Simulation summary

Task: estimate the hybrid DFT (HSE06) result for zincblende cadmium(II) selenide.
Answer: computed band-gap energy 1.57 eV
As measured, CdSe (F-43m) has a band gap of 1.7 eV (sphalerite, 300 K, direct).

Task: estimate the DFT (r2SCAN) result for gamma-lithium tetrathiophosphate.
Answer: computed band-gap energy 3.17 eV

Task: estimate the hybrid DFT (HSE06) result for NaCu2VO4 (I-42m).
Answer: computed band-gap energy 2.18 eV

Q: What does r²SCAN+D3(BJ) give for B3P2As (I-4m2) (+1% uniaxial strain along [100])?
A: The computed band-gap energy is 1.16 eV.

Task: estimate the r²SCAN+rVV10 result for Co1 Ga1 O3 (R3c).
Answer: computed band-gap energy 1.41 eV

Task: estimate the HSE06@PBE result for 3C-carborundum (P = 4 GPa).
Answer: computed band-gap energy 2.25 eV
As measured, SiC (3C, F-43m) at ambient pressure has a band gap of 2.36 eV (298 K).

Q: What does HSE06@PBE give for C8 Si7 Sn1 (P3m1) ((0001)-plane biaxial strain: -1.6%)?
A: The computed band-gap energy is 1.50 eV.

Task: estimate the hybrid DFT (HSE06) result for Bi2 Ge1 Te4 (P-3m1).
Answer: computed band-gap energy 1.16 eV
When Bi2 Ge1 Te4 (R-3m) is measured, the band gap is 0.2 eV.

Q: What does hybrid DFT (HSE06) give for zincblende aluminium arsenide (F-43m)?
A: The computed band-gap energy is 2.12 eV.
Measurements on it find a band gap of 2.1 eV (zinc blende, photoresponse of surface barrier contact).

Task: estimate the r²SCAN+rVV10 result for KTa2S4 (Pm).
Answer: computed band-gap energy 0.00 eV

Q: What does hybrid DFT (HSE06) give for H6 Pt1 Rb2 (Fm-3m)?
A: The computed band-gap energy is 5.08 eV.

Q: What does DFT (LDA) give for NaCl-type potassium hydride?
A: The computed band-gap energy is 3.06 eV.